Simulation summary

According to r2SCAN, molybdenum tetraboride (MoB4) [R-3m, rhombohedral] has a density of 5.60 g/cm³, a cohesive energy of 6.30 eV/atom and a states at Fermi level of 0.158 per eV per atom. Measurements on MoB4 (hexagonal) find a density of 6.18 g/cm³ (theoretical density).
According to PET-OMat-S (machine-learned potential), 6H-SiC [P63mc] (started as P63mc (form 2)) has an energy relative to the zinc blende structure of 3.92 meV/atom.
At the MACE-MPA-0+D3(BJ) (machine-learned potential) level, an ultrathin sheet of SnZnTe2 [R3m, rhombohedral] (1 layer) shows a cleavage energy of 0.37 J/m².
According to PBE, rock-salt CaTe [Fm-3m] (-1% biaxial strain in the (111) plane) has a calculated smallest direct gap of 2.486 eV.
At the r2SCAN+rVV10 level, Mo2BC [Cmcm] shows a highest plasma frequency of any direction of 5.58 eV and a difference between the highest and the lowest plasma frequency of 2.43 eV.
According to HSE06, Pb2GeTeSe2 [P3m1, trigonal] has a calculated least direct gap of 0.88 eV.
At the r2SCAN level, B2 W0.5Mo0.5 shows a calculated band gap of 0.00 eV.
At the r2SCAN+rVV10 level, beta-gallium oxyhydroxide shows a volume of 7.8 Å³ per atom. When GaO(OH) (Pnma) is measured, the volume is 8.22 Å³/atom (293 K, diffraction).
According to r2SCAN, AuGa2 [Fm-3m] (+2.4% uniaxial strain along [001]) has a lowest optical phonon at the zone centre (negative if imaginary) of 129.5 cm⁻¹.
At the PBE+D2 level, ScAl2N3 [P3m1, trigonal] (+3% uniaxial strain along [0001]) (remark: doubtful) shows a hole mass (harmonic mean over directions) of 1.014 m_e.
According to r2SCAN+rVV10, PtCuIn3Sn [R3m, rhombohedral] has a density of 9.48 g/cm³, an energy above competing phases of 4 meV/atom, a cohesive energy of 3.92 eV/atom and a states at Fermi level of 0.34 per eV per atom.
According to r2SCAN, LaThP2 [R-3m, rhombohedral] has a mean linear thermal expansion at 300 K in the full quasi-harmonic approximation by r2SCAN of 7.6 10⁻⁶/K and a share of the other modes' expansion at 300 K that stiffening modes cancel, by r2SCAN of 0.0 %.